Calculated properties

Formula  Space group  System  Theory  Remark  Result  experiment
ZnCd$_{2}$Te$_{3}$  P3m1  -  r2SCAN meta-GGA  -  lowest zone-centre optic mode frequency (negative when imaginary) 20.11 cm-1  -
AgTaCl$_{6}$  R$\bar{3}$  P = 1.5 GPa  rev-vdW-DF2  -  lowest zone-centre optic mode frequency (negative when imaginary) 49.62 cm-1  -
Ti3MoCuNi  I4/mmm  -  DFT (PBEsol)  -  lowest zone-centre optic mode frequency (negative when imaginary) -33.86 cm-1  -
cadmium germanium phosphide chalcopyrite  -  -  PBE0  -  lowest zone-centre optic mode frequency (negative when imaginary) 67.54 cm-1  -
Rb2AgInCl6 double perovskite  Fm-3m  -  DFT (PBEsol)  -  lowest zone-centre optic mode frequency (negative when imaginary) -44.59 cm-1; linear birefringence (e-ray index minus o-ray index) 0.000  -
TiTaGaC  P$\bar{3}$m1  +3% biaxial strain parallel to (0001), zero out-of-plane strain  HSE06 hybrid DFT  -  lowest zone-centre optic mode frequency (negative when imaginary) 73.57 cm-1  -
wolframite nickel tungstate  -  -  r2SCAN meta-GGA  not the ground state  lowest zone-centre optic mode frequency (negative when imaginary) 96.28 cm-1  -
Y$_{3}$InN  Pm$\bar{3}$m  lattice fixed to that of Sc$_{3}$InN  HSE06 hybrid DFT  -  lowest zone-centre optic mode frequency (negative when imaginary) 163.7 cm-1  -
ordered Si$_{0.5}$Ge$_{0.125}$Sn$_{0.375}$  P2  under uniaxial strain of -1.2% in the [001] direction  DFT (PBEsol)  -  lowest zone-centre optic mode frequency (negative when imaginary) 46.46 cm-1  -
Ti$_{2}$SnS$_{2}$Se$_{4}$  P3m1  lattice fixed to that of Hf$_{2}$SnS$_{2}$Se$_{4}$  r2SCAN+D3(BJ)  -  lowest zone-centre optic mode frequency (negative when imaginary) 15.83 cm-1  -
Y$_{2}$SnN  R$\bar{3}$m  -  SevenNet-l3i5 (machine-learned potential)  -  lowest zone-centre optic mode frequency (negative when imaginary) 89.98 cm-1  -
SrPtSn2Si  I4mm  -  rev-vdW-DF2  -  lowest zone-centre optic mode frequency (negative when imaginary) 72.26 cm-1  -
Ru$_{3}$Al$_{2}$Si  P4/mmm  -  r2SCAN meta-GGA  -  lowest zone-centre optic mode frequency (negative when imaginary) 106.6 cm-1  -
HP1-silicon disulfide  -  -  PET-OMAD-S+D3(BJ) (machine-learned potential)  -  lowest zone-centre optic mode frequency (negative when imaginary) 89.72 cm-1  -
TaPt  P4/nmm  biaxial ε$_{∥}$ = +1.5%, (100) plane  DFT (PBEsol)  -  lowest zone-centre optic mode frequency (negative when imaginary) 110.9 cm-1  -
Y$_{2}$ZrCu$_{3}$  P$\bar{3}$m1  -  PET-OMat-S (machine-learned potential)  -  lowest zone-centre optic mode frequency (negative when imaginary) 52.05 cm-1  -
MgCd$_{2}$Zn$_{3}$S$_{6}$  P3m1  -  r2SCAN meta-GGA  -  lowest zone-centre optic mode frequency (negative when imaginary) 29.25 cm-1; relative permittivity ε$_{r}$ (electronic contribution, averaged over directions) 5.170; n$_{∞}$ (orientational average) 2.274  -
MgAs$_{2}$O$_{6}$  P$\bar{3}$1m  -  r2SCAN meta-GGA  -  lowest zone-centre optic mode frequency (negative when imaginary) 200.8 cm-1; average lattice thermal conductivity at room temperature 20.21 W/m·K; κ$_{L}$ (⊥ c, 300 K) 25.57 W/m·K; κ$_{ph}$ ∥ c at room temperature 9.492 W/m·K; directionally averaged lattice thermal conductivity at room temperature without isotope scattering 20.38 W/m·K  -
NaIn$_{2}$GaI$_{4}$  P2/m  under uniaxial strain of +1.5% in the [001] direction  DFT (PBEsol)  -  lowest zone-centre optic mode frequency (negative when imaginary) 21.50 cm-1  -
VSb2  I4/mcm  on the lattice of FeSb2  HISS  -  lowest zone-centre optic mode frequency (negative when imaginary) 89.27 cm-1  -
Ga5P2As3  I-4m2  -  r2SCAN meta-GGA  -  lowest zone-centre optic mode frequency (negative when imaginary) 67.01 cm-1; average lattice thermal conductivity at room temperature 31.75 W/m·K; κ$_{L}$ (⊥ c, 300 K) 36.70 W/m·K; directionally averaged lattice thermal conductivity at room temperature without isotope scattering 32.53 W/m·K  -
ordered InSe$_{0.75}$S$_{0.25}$  R3m  under uniaxial strain of +1% in the [11$\bar{2}$0] direction  MACE-MPA-0+D3(BJ) (machine-learned potential)  -  lowest zone-centre optic mode frequency (negative when imaginary) 16.86 cm-1  -
chalcostibite copper antimony disulfide  -  under uniaxial strain of +0.5% in the [001] direction  DFT (PBEsol)  -  lowest zone-centre optic mode frequency (negative when imaginary) 31.07 cm-1; average lattice thermal conductivity at room temperature 3.300 W/m·K; directionally averaged lattice thermal conductivity at room temperature without isotope scattering 3.312 W/m·K  unstrained CuSbS2 (Pnma): thermal conductivity = 1.5 W/(m K) (300 K)
B11 TiAg  P4/nmm  under uniaxial strain of +2.4% in the [110] direction  HISS  -  lowest zone-centre optic mode frequency (negative when imaginary) 87.18 cm-1  -